Calculated properties

DFT-r2SCAN gives NaCaBi (space group F-43m) an atomic volume of 34.9 Å3/atom.

DFT-r2SCAN gives Co2(CN2)3 (space group R-3c) an atomic volume of 9.7 Å3/atom.

DFT-r2SCAN gives BaYbCdSb2 (space group Cmc2_1) an atomic volume of 32.9 Å3/atom.

DFT-PBE predicts that CdBeSSe (space group P3m1) has an atomic volume of 21.4 Å3/atom.

DFT-PBEsol predicts that AlAg (space group P4/nmm) has an atomic volume of 16.2 Å3/atom. Experimentally, AlAg (R-3m) has a volume of 17.18 Å³/atom (diffraction).

DFT-PBEsol predicts that CsAgPo (space group P4/nmm) has an atomic volume of 36.4 Å3/atom.

DFT-r2SCAN gives antiperovskite Sc3InN an atomic volume of 17.7 Å3/atom. In the lab, Sc3InN (Pm-3m) shows a volume of 17.60 Å³/atom (diffraction).

DFT-r2SCAN gives Mo3Te2O15 (space group Cc) an atomic volume of 12.2 Å3/atom.

r2SCAN+rVV10 predicts that TlInSiS4 (space group I222) has an atomic volume of 26.4 Å3/atom. Measurements on TlInSiS4 (Pnma) find a volume of 26.02 Å³/atom (diffraction).

DFT (LDA) predicts that marcasite FeS2 (+3% uniaxial deformation along [001]) has an atomic volume of 13.1 Å3/atom. Experiment gives unstrained FeS2 (Pnnm) a volume of 13.61 Å³/atom (diffraction).

DFT (LDA) predicts that B2 RuAl has an atomic volume of 12.9 Å3/atom. Experiment gives it a volume of 13.39 Å³/atom (diffraction).

DFT-PBEsol predicts that MoRu2Al (space group Fm-3m) has an atomic volume of 13.9 Å3/atom.

DFT-r2SCAN gives Rb2TcOF4 (space group Cmc2_1) an atomic volume of 20.1 Å3/atom.

rev-vdW-DF2 gives SbBO3 (space group Pc) an atomic volume of 14.9 Å3/atom.

DFT-PBEsol gives face-centered cubic Ag (biaxial ε_∥ = -1.5%, (001) plane) an atomic volume of 16.5 Å3/atom. Experiment gives unstrained Ag (Fm-3m) a volume of 17.06 Å³/atom (diffraction).

r2SCAN+D4 predicts that N2S4O4 (space group P1) has an atomic volume of 16.4 Å3/atom.

DFT-PBE gives K2Te (space group Fm-3m) (biaxial ε_∥ = +1%, (001) plane) an atomic volume of 47.1 Å3/atom. Measurements on unstrained K2Te (Fm-3m) find a volume of 45.15 Å³/atom (diffraction).

r2SCAN+rVV10 gives TlPb2SbO4 (space group Pmm2) an atomic volume of 19.4 Å3/atom.

r2SCANh gives Li4WO5 (space group P-1) an atomic volume of 8.8 Å3/atom.

r2SCAN+rVV10 gives CsMgPo3 (space group Cmcm) an atomic volume of 40.1 Å3/atom.

r2SCAN+U predicts that FeF3 (space group P6_3/mmc) has an atomic volume of 16.2 Å3/atom. Experimentally, FeF3 (R-3c) has a volume of 12.98 Å³/atom (diffraction).

DFT-r2SCAN predicts that KHg3 (space group Pm-3m) has an atomic volume of 29.8 Å3/atom.

PET-OMAD-S (machine-learned potential) predicts that Ni2RuGa3 (space group P-3m1) has an atomic volume of 12.4 Å3/atom.

r2SCAN+D4 predicts that Li5H3(OH)2 (space group I4/mmm) has an atomic volume of 7.8 Å3/atom.